Experimental results

Measurements on Dy2S2O (Pnma, Z = 4, diffraction) yield a unit cell volume of 395.5 Å³.

By experiment, one obtains for Er3Al5O12 (Ia-3d, Z = 8, 295 K, diffraction) a unit cell volume of 1721 Å³.

Measurements on C5H8O6N4 (P-1, Z = 2, 150 K, diffraction) yield a unit cell volume of 440.4 Å³.

By experiment, one obtains for Fe3Sn2 (rhombohedral, R-3m, hexagonal axes, 30 atoms per cell) a unit cell volume of 490.8 Å³.

Measurements on CsGa3 (I-4m2, 24 atoms per cell, diffraction) yield a unit cell volume of 646.9 Å³.

By experiment, one obtains for Mg2SiO4 (Pnma, 28 atoms per cell, diffraction) a unit cell volume of 290.4 Å³.

By experiment, one obtains for USi2Ru2 (I4/mmm, 10 atoms per cell, diffraction) a unit cell volume of 171.6 Å³.

By experiment, one obtains for LiOH (tetragonal, P4/nmm, 6 atoms per cell) a unit cell volume of 55 Å³.

By experiment, one obtains for Gd2Zr2O7 (pyrochlore, Fd-3m, 88 atoms per cell, powder XRD) a unit cell volume of 1159 Å³.

By experiment, one obtains for CePt5 (P6/mmm, 6 atoms per cell, diffraction) a unit cell volume of 109.2 Å³.

By experiment, one obtains for AlCu (C2/m, 20 atoms per cell, diffraction) a unit cell volume of 280.6 Å³.

Measurements on TiAl2Cl8 (C2/c, Z = 4, diffraction) yield a unit cell volume of 1177 Å³.